DFT results

CoSO4 in Cmcm by DFT-HSE06 → calculated Eg^dir 4.86 eV
C15H13N3OS2 in P-1 by r²SCAN+rVV10 → calculated Eg^dir 3.33 eV
B2LaO6Y in P-1 by DFT-HSE06 → calculated Eg^dir 6.85 eV
CuF6Li2Mg in P1 by DFT-HSE06 → calculated Eg^dir 4.87 eV
GeNa3Te3 in P2_1/c by DFT-HSE06 → calculated Eg^dir 2.06 eV, calculated band gap with SOC 1.99 eV, calculated minimum direct band gap with spin-orbit coupling 2.00 eV
B4GeO7 in Pmn2_1 by DFT-HSE06 → calculated Eg^dir 6.75 eV, calculated band gap with SOC 6.43 eV, mass density 3.74 g/cm^3, energy relative to the most stable decomposition products 39 meV atom⁻¹
tetragonal tricadmium diphosphide, r2SCAN-optimized structure by r²SCAN0 → calculated Eg^dir 1.52 eV; vs measured: band gap 0.5 eV
BiNbO4 (bismuth orthoniobate) in P-1 by DFT-HSE06 → calculated Eg^dir 3.97 eV, calculated band gap with SOC 3.79 eV, mass density 7.34 g/cm^3, energy relative to the most stable decomposition products 10 meV atom⁻¹; vs measured: optical gap 3.36 eV (at an unstated temperature, by diffuse reflectance, on a polycrystal), band gap 3.36 eV (powder, diffuse reflectance); BiNbO4 (phase not stated): density 7.297 g/cm³ (from XRD lattice parameters)
Rb4ZnSb2 in R-3m by DFT-HSE06 → calculated Eg^dir 1.51 eV, calculated band gap with SOC 1.34 eV, calculated minimum direct band gap with spin-orbit coupling 1.34 eV
CaZnOS (calcium zinc oxysulfide) in P6_3mc by r²SCAN0 → calculated Eg^dir 5.10 eV; vs measured: band gap 3.7 eV (hexagonal)
GaIMnO6 in P-31c by DFT-r2SCAN → calculated Eg^dir 1.37 eV, calculated band gap with SOC 1.37 eV
LaTaON2 (lanthanum tantalum oxynitride) in Fmmm by DFT-HSE06 → calculated Eg^dir 1.67 eV, calculated band gap with SOC 1.60 eV, calculated minimum direct band gap with spin-orbit coupling 1.62 eV; vs measured: LaTaON2 (alloy, C2/m): band gap 1.9 eV (optical measurement); LaTaON2 (alloy, Imma): band gap 2.0 eV (optical measurement)
Ag2TiO3 in C2/c by GW (G₀W₀@r²SCAN) → calculated Eg^dir 2.64 eV, renormalisation factor Z at the valence-band maximum 0.74, QP renormalization factor Z_CBM 0.78, calculated band gap with SOC 2.61 eV, calculated minimum direct band gap with spin-orbit coupling 2.61 eV
Ba2DyUO6 in I4/m by DFT-HSE06 (remark: 4f levels left out) → calculated Eg^dir 4.01 eV
P (elemental phosphorus) in Cmcm, without spin polarization by HSEsol → calculated Eg^dir 2.22 eV, mass density 2.38 g/cm^3; vs measured: P (black phosphorus, Cmce): band gap 0.3 eV (bulk); P (white, I-43m): density 1.825 g/cm³ (293 K)
GaKNpO5 in C2/c by DFT-r2SCAN → calculated Eg^dir 1.87 eV, calculated band gap with SOC 1.59 eV
CuAlSe2 (copper aluminum selenide) in R3m by DFT-HSE06 → calculated Eg^dir 0.22 eV, calculated band gap with SOC 0.17 eV, calculated minimum direct band gap with spin-orbit coupling 0.17 eV; vs measured: CuAlSe2 (I-42d): band gap 2.61 eV (diffuse reflectance); CuAlSe2 (chalcopyrite, I-42d): band gap 2.7 eV (direct)
NaPoTl in P4/nmm by DFT-HSE06 → calculated Eg^dir 1.38 eV, calculated band gap with SOC 0.65 eV, calculated minimum direct band gap with spin-orbit coupling 0.89 eV
stannite Cu2ZnSiTe4 in I-42m by DFT-HSE06 → calculated Eg^dir 1.17 eV, mass density 5.64 g/cm^3, energy relative to the most stable decomposition products -7 meV atom⁻¹; vs measured: band gap 1.47 eV (tetragonal), density 5.77 g/cm³ (stannite, 300 K, X-ray)
HfMgN2 in I4_1/amd by DFT-HSE06 → calculated Eg^dir 1.79 eV, mass density 8.59 g/cm^3, energy relative to the most stable decomposition products -148 meV atom⁻¹
FeLiSiV in F-43m by DFT-r2SCAN → calculated Eg^dir 1.21 eV
C14H13N3O3S in P2_1 by DFT-HSE06 → calculated Eg^dir 4.62 eV, calculated band gap with SOC 4.43 eV
Ba2O11P2TeZn2 in P2_1/c by DFT-HSE06 → calculated Eg^dir 5.68 eV
C15H16O4S in P-1 by DFT-HSE06 → calculated Eg^dir 4.05 eV, calculated band gap with SOC 4.05 eV